Computed values

cubic ZrCaF6 (Fm-3m, no. 225) was studied in r2SCAN, where its bulk modulus equals 61 GPa. Experiment gives ZrCaF6 (Fm-3m) a bulk modulus of 37 GPa (300 K).

ordered K0.75Li0.25I (R3m, no. 160) was studied in r2SCAN+rVV10, where its volume equals 41.9 Å³ per atom.

Within PBE, Li2BF5 (P-42m, no. 111) is found to have a bulk modulus of 19 GPa.

Within r2SCAN, Ti4ReAl3 (I4/mmm) is found to have a density of 6.07 g/cm³, a cohesive energy of 5.04 eV/atom and a states at Fermi level of 0.66 per eV per atom.